Simulation summary

BEEF-vdW predicts that La5SbBi4 (I4/m, no. 87) has a density of states within about 0.2 eV of the Fermi level of 0.115 states/eV per atom.

PBEsol+SOC predicts that PtNi2CuCo4 (P4mm, no. 99) has a density of states within about 0.2 eV of the Fermi level of 1.264 states/eV per atom, a largest spin moment on one atom of 1.720 μB and a largest orbital moment on one atom, in size of 0.098 μB.

r²SCAN predicts that rocksalt CrN (remark: not the ground state) has a density of states within about 0.2 eV of the Fermi level of 0.434 states/eV per atom, a mean Fermi velocity of 2.337 10⁵ m/s, a spin polarisation near the Fermi level of 82.73 % and a largest spin moment on one atom of 2.866 μB. As measured, it has an ordered moment of 2.4 μB (for Cr, in the orthorhombic phase below the Néel point, by neutron diffraction).

r2SCAN+SOC gives a Ba3Pd2Ga2(100) slab (Immm, no. 71) (6.5 Å film) a density of states within about 0.2 eV of the Fermi level of 0.732 states/eV per atom.

LDA predicts that La2TiZnAs2O2 (P-4m2, no. 115) (-1.5% uniaxial strain along [100]) has a density of states within about 0.2 eV of the Fermi level of 0.539 states/eV per atom.

r2SCAN+rVV10 gives eta-Ti3N2 (R-3m) a density of states within about 0.2 eV of the Fermi level of 0.403 states/eV per atom.

BEEF-vdW predicts that gamma-MoC (P-6m2) (+1% uniaxial strain along [1-100]) has a density of states within about 0.2 eV of the Fermi level of 0.221 states/eV per atom, a mean Fermi velocity of 5.461 10⁵ m/s, an energy relative to the unstrained cell of 1.777 meV/atom and a uniaxial stress, positive in tension of 5.403 GPa.

HISS predicts that a LaAuAgGe2(100) slab (I-4m2, no. 119) (4.4 Å film) has a density of states within about 0.2 eV of the Fermi level of 0.329 states/eV per atom.

HSE06 gives CaZnSi (Imma) a density of states within about 0.2 eV of the Fermi level of 0.256 states/eV per atom.

LDA predicts that Ca2AgIn (P4/mmm, no. 123) has a density of states within about 0.2 eV of the Fermi level of 0.638 states/eV per atom.

PBEsol predicts that MgAg2PbSe4 (I-42m, no. 121) has a density of states within about 0.2 eV of the Fermi level of 0.217 states/eV per atom, a shear modulus (Hill average) of 11.01 GPa, a Young's modulus (Hill average) of 30.74 GPa, an elastic constant C11 of 56.53 GPa, an elastic constant C12 of 46.06 GPa and an elastic constant C13 of 45.55 GPa.

rev-vdW-DF2 predicts that an ordered HfTa0.5Nb0.5Ge(001) slab (Immm, no. 71) (7.3 Å film) has a density of states within about 0.2 eV of the Fermi level of 0.605 states/eV per atom.

r²SCAN predicts that Rh3Zn (Imm2) (-1.5% biaxial strain in the (100) plane) has a density of states within about 0.2 eV of the Fermi level of 0.651 states/eV per atom, a mean Fermi velocity of 4.479 10⁵ m/s and a mean in-plane stress, positive in tension of -6.857 GPa.

AM05 predicts that Cd2SnPbAs2Sb2 (P1, no. 1) has a density of states within about 0.2 eV of the Fermi level of 0.063 states/eV per atom.

LDA predicts that ordered AlZrSe1.5S1.5 (Pm, no. 6) (on the lattice of Sc2Zr2Se3S3) has a density of states within about 0.2 eV of the Fermi level of 0.367 states/eV per atom.

PBEsol predicts that Pb2FeWO6 (Fm-3m, no. 225) has a density of states within about 0.2 eV of the Fermi level of 0.224 states/eV per atom, a spin polarisation near the Fermi level of -99.99 % and a largest spin moment on one atom of 3.605 μB.

HISS gives TiRhPtCu (Pmmm, no. 47) a density of states within about 0.2 eV of the Fermi level of 0.137 states/eV per atom, a shear modulus (Hill average) of 108.3 GPa, a Young's modulus (Hill average) of 281.4 GPa, a Poisson's ratio (Hill average) of 0.299, a longitudinal speed of sound in a polycrystal of 5.501 km/s and a transverse speed of sound in a polycrystal of 2.946 km/s.

SG4 predicts that WNiCu (Cmmm, no. 65) has a density of states within about 0.2 eV of the Fermi level of 0.884 states/eV per atom.

AM05 gives FeRh2In (P4/mmm) (-4.5% uniaxial strain along [100], other dimensions held) a density of states within about 0.2 eV of the Fermi level of 0.882 states/eV per atom, a mean Fermi velocity of 2.423 10⁵ m/s, a spin polarisation near the Fermi level of -67.33 % and a largest spin moment on one atom of 3.130 μB.

PBEsol gives Hf2PtNiSi4 (Pm, no. 6) (+0.75% biaxial strain in the (001) plane) a density of states within about 0.2 eV of the Fermi level of 0.299 states/eV per atom, an energy relative to the unstrained cell of 1.246 meV/atom and a mean in-plane stress, positive in tension of 1.733 GPa.

HSE06 gives La2GaTe (Cmcm, no. 63) a density of states within about 0.2 eV of the Fermi level of 0.525 states/eV per atom.

PBEsol predicts that TaRhNi4 (F-43m, no. 216) (-0.75% biaxial strain in the (001) plane) has a density of states within about 0.2 eV of the Fermi level of 1.108 states/eV per atom, an energy relative to the unstrained cell of 1.870 meV/atom and a mean in-plane stress, positive in tension of -3.489 GPa.

LDA gives a Li2ZnSi(0001) slab (P63/mmc, no. 194) (8.1 Å film) a density of states within about 0.2 eV of the Fermi level of 0.105 states/eV per atom.

LAK gives ordered TiRhGa0.5Al0.5 (P-6m2, no. 187) a density of states within about 0.2 eV of the Fermi level of 0.592 states/eV per atom.